{"formula": "Cu3Bi6S10I (Pnma, 80 atoms per cell, 296 K, diffraction)", "source": "measured", "unit cell volume [Å³]": 1920}